First-principles data

At the r2SCAN+U level, FeTi(PO$_4$)$_2$ in P1 shows a stiffness coefficient c$_{45}$ of -9.3 GPa, a stiffness coefficient c$_{46}$ of -2.5 GPa and a stiffness coefficient c$_{56}$ of 4.4 GPa.
According to r2SCAN meta-GGA, the Ni-Cu-Al compound Ni$_2$CuAl$_3$ in P-3m1 has a lowest zone-center optical phonon frequency (negative if imaginary) of 127.4 cm-1.
According to r2SCAN meta-GGA, Rb$_2$ScSi$_4$O$_{10}$F in I4/m has a hole eff. mass (ab plane) of 3.0 m_e and a c-axis hole effective mass of 22 m_e.
At the SevenNet-0 (machine-learned potential) level, lithium zinc bismuth fluoride (LiZnBiF$_6$) in P3 shows a mean atomic volume of 12.2 Å^3/atom.
According to HSE06 with spin–orbit coupling, holes in Rb$_3$Sc(OH)$_6$ in R-3c (remark: The holes are so heavy that they may hop rather than move in bands, which the calculation assumes) has a peak τ-scaled power factor σS²/τ at room temperature of 8.0 ×10¹⁰ W/(m K² s), a peak τ-scaled power factor σS²/τ at 600 K of 9.4 ×10¹⁰ W/(m K² s) and a peak τ-scaled power factor σS²/τ at 900 K of 9.5 ×10¹⁰ W/(m K² s).
At the r2SCAN meta-GGA level, L12 Mn$_3$Sb in Pm-3m shows a mean atomic volume of 16.3 Å^3/atom.
At the r2SCAN+rVV10 level, C$_6$H$_{11}$BrN$_2$O in P-1 shows an electron effective mass along a direction 17° from [1−1−1] of 9.0 m_e, a m$_e$* at 22° from the (100) plane normal of 12 m_e and an electron effective mass along a direction 20° from [01−1] of 34 m_e.
According to r2SCAN with spin–orbit coupling, CH$_4$N$_8$O$_4$ in Pc has an energy separation of the spin-split valence bands of 0.00 meV and a CB spin splitting of 0.00 meV.
According to r2SCAN meta-GGA, MgGe(PO$_4$)$_2$ in C2/m (600 K) has a median phonon group velocity (heat-carrying modes, κ$_{max}$ direction) of 3.6 km s⁻¹ and a median relaxation time of heat-carrying phonons along the highest-κ direction of 2.2 ps.
According to r2SCAN with spin–orbit coupling, CaCo12B6 in R-3m has a spin magnetization of 0.65 T.
At the r2SCAN meta-GGA level, Ga3AlSe4 in P3m1 shows a heat of formation of -0.73 eV per atom.
As measured, SrCuSeF (P4/nmm) has a band gap of 2.8 eV (film, UV-vis-NIR optical transmission). At the DFT (PBEsol) level, SrCuSeF in P4/nmm (lattice fixed to that of SrCuSF) shows a calculated direct gap E$_g$,dir of 1.689 eV.
At the r2SCAN meta-GGA level, the Sr-Pt-Zn compound SrPt$_2$Zn$_3$ in P6/mmm (under +1.12% shear between [11-20] and [1-100]) shows a lowest zone-center optical phonon frequency (negative if imaginary) of 81.44 cm-1.
According to DFT-LDA, the Ta-Al compound Ta$_3$Al in Cmcm has a ρ$_{calc}$ of 14.23 g/cm³, an energy relative to competing phases of 40 meV/atom and a D(E$_F$) of 0.47 per eV per atom.
According to N12-SX, an ultrathin sheet of cobalt chloride (CoCl$_3$) has a VBM depth below vacuum of 8.22 eV.
According to r2SCAN meta-GGA, the (111) surface plane of V$_{20}$GaSi$_4$C$_7$ in Cmm2 has a surface energy per unit area of 2.85 J/m2.
At the r2SCAN with spin–orbit coupling level, ordered CsSrSb$_{0.5}$P$_{0.5}$ in P4mm shows an energy separation of the spin-split valence bands of 0.00 meV and a CB spin splitting of 0.00 meV.
According to optB86b-vdW, spinel ZnGa2O4 in Fd-3m has a heat of formation of -1.92 eV per atom.
According to r2SCAN with spin–orbit coupling, ordered Cd$_{0.75}$Zn$_{0.25}$Se in P-43m has an intrinsic Seebeck coefficient at 600 K of -706 μV K⁻¹ and an intrinsic Seebeck coefficient at 900 K of -459 μV K⁻¹.
According to evGW0@r2SCAN, Cs$_2$SnBrCl$_3$I$_2$ in Cm has a calculated E$_g$ of 3.83 eV.
According to r2SCAN meta-GGA, PbO2 in C2/m has an average vibrational frequency of the lead atoms of 128 cm-1 and an average vibrational frequency of the oxygen atoms of 384 cm-1.
According to r2SCAN with HSE06 band edges, magnesium on the thulium site (MgTm) in thulium silver selenide (TmAgSe$_2$) in P2$_1$2$_1$2$_1$ (growth conditions giving the lowest defect formation energy) has a defect formation enthalpy with the Fermi energy at midgap of -0.24 eV.
At the r2SCAN+rVV10 level, palladium iridium telluride (Pd$_2$IrTe$_6$) in C2/m shows an intensity reflection coefficient at 450 nm of 47 %, an intensity reflection coefficient at 550 nm of 50 %, an intensity reflection coefficient at 633 nm of 52 % and an intensity reflection coefficient at 650 nm of 53 %.
At the r2SCAN meta-GGA level, LaFe2SiC in Cmcm shows a d ln M/d ln V of 1.36 and a bulk modulus (K) of 117 GPa.